DFT results

With AFQMC on cohesion (against r2SCAN), we obtain for sapphire (aluminium oxide) a correction by AFQMC to the cohesive energy of 0.02 eV per atom.
Calculations on Mg6LaHf in P4/mmm with PBEsol yield a formation energy of 0.05 eV/atom.
With HSE06, we obtain for GeO2 in Ima2 (+1% uniaxial strain along [100]) a calculated band gap of 5.63 eV. Measurements on unstrained GeO2 (rutile, P42/mnm) find a band gap of 4.68 eV (10 K, optical absorption).
With r2SCAN+U+rVV10, we obtain for CoPt(NH3)4(C2O4)2·4H2O in No. 23 a site moments (Co) of 2.60 μB.
With r2SCAN, we obtain for lithium scandate (LiScO2) in No. 122 a lowest optical phonon at the zone centre (negative if imaginary) of 210.9 cm⁻¹, a mean electronic relative permittivity of 3.348, a long-wavelength refractive index (mean over directions) of 1.830 and a birefringence (extraordinary less ordinary index) of 0.084.
With HSE06 + spin-orbit coupling, we obtain for conduction electrons in Li14P2O3N6 in No. 147 a Seebeck coefficient at 900 K (doping 1e+18 per cm³) of -710 μV/K, a Seebeck coefficient at 900 K (doping 1e+19 per cm³) of -512 μV/K, a Seebeck coefficient at 900 K (doping 1e+20 per cm³) of -318 μV/K and a Seebeck coefficient at 900 K (doping 1e+21 per cm³) of -143 μV/K.
With r2SCAN+rVV10 with HSE06 band edges, we obtain for Pnma SrY2O4(001) with a Fm-3m CaO(100) overlayer a valence offset (film less substrate) of 0.314 eV and a conduction offset (film less substrate) of 0.325 eV.
With r2SCAN, we obtain for Ca6SeS5 in C2/m a formation energy of -2.45 eV/atom.
Calculations on InVI4 in No. 12 with r2SCAN+U+rVV10 yield a states at Fermi level with spin-orbit coupling of 0.25 per eV per atom.
Calculations on Ta2Pt in Fmmm with r2SCAN (remark: metallic, and in good metals electrons carry most of the heat) yield a bulk over shear modulus of 4.35, a longitudinal sound speed of 4.14 km/s, a transverse sound speed of 1.74 km/s, a mean sound speed of 1.96 km/s, a Debye temperature of 228 K and a minimum lattice thermal conductivity of 0.64 W/(m K).
Calculations on V6Pd2CuAu in No. 38 with HSE06 yield a density of states within about 0.2 eV of the Fermi level of 0.547 states/eV per atom.
With r2SCAN, we obtain for TiAuZn in P-6m2 a states at the Fermi level of 0.58 per eV per atom.